Computed values

| Crystal | Space group | Case | Functional | Result | measured |
|---|---|---|---|---|---|
| cubic CdTe | Pm-3n | - | HSE | theoretical minimum direct energy gap 1.54 eV | CdTe (sphalerite, F-43m): band gap 1.5 eV (at Γ) |
| trigonal Sr2LaP2H | P-3m1 | - | HSE | theoretical minimum direct energy gap 1.53 eV; density 3.88 g/cm3; decomposition energy ΔEd (compound minus competing phases) 73 meV/atom | - |
| Ra2TiTaO6 | Fm-3m | - | HSE | theoretical minimum direct energy gap 1.80 eV; density 9.20 g/cm3 | - |
| rhombohedral MgB12S6 | R-3m | without spin polarization | GGA-PBE | theoretical minimum direct energy gap 1.16 eV | - |
| trigonal Rb2HfF6 | P-3m1 | - | PBE0 | theoretical minimum direct energy gap 10.08 eV; density 4.72 g/cm3; decomposition energy ΔEd (compound minus competing phases) -16 meV/atom | - |
| monoclinic Cs2HfS3 | C2/m | - | r²SCANh | theoretical minimum direct energy gap 3.04 eV; theoretical electronic band gap Eg with SOC included 3.03 eV; density 3.94 g/cm3; decomposition energy ΔEd (compound minus competing phases) 90 meV/atom | - |
| rhombohedral KYO2 | R-3m | - | HSE | theoretical minimum direct energy gap 5.87 eV | - |
| triclinic Na3TaBr2F6 | P-1 | - | r²SCAN+rVV10 | theoretical minimum direct energy gap 3.48 eV | - |
| tetragonal RbMnCrS2 | P4_2/mmc | - | r²SCAN | theoretical minimum direct energy gap 0.82 eV | - |
| rock-salt NaF | Fm-3m | - | HSE | theoretical minimum direct energy gap 8.64 eV | band gap 12.0 eV (298 K, approximate value) |
| cubic BPS4 | P-43n | - | r²SCANh | theoretical minimum direct energy gap 3.98 eV; density 2.02 g/cm3; decomposition energy ΔEd (compound minus competing phases) 36 meV/atom | BPS4 (alloy, Ibam): band gap 3.3 eV (UV-vis-NIR spectroscopy); BPS4 (α, orthorhombic, I222): density 2.12 g/cm³ (calculated from measured lattice parameters, X-ray) |
| monoclinic GaICl4 | C2 | - | HSE | theoretical minimum direct energy gap 3.09 eV | - |
| cubic KZnF3 | - | - | HSE | theoretical minimum direct energy gap 8.07 eV | - |
| BaPa2O6 | R32 | - | HSE | theoretical minimum direct energy gap 4.97 eV | - |
| KNa2Li(SO4)2 | P-3 | - | r²SCAN | theoretical minimum direct energy gap 6.74 eV | - |
| triclinic FeNbI6 | P1 | - | r²SCAN+U+rVV10 | theoretical minimum direct energy gap 0.40 eV | - |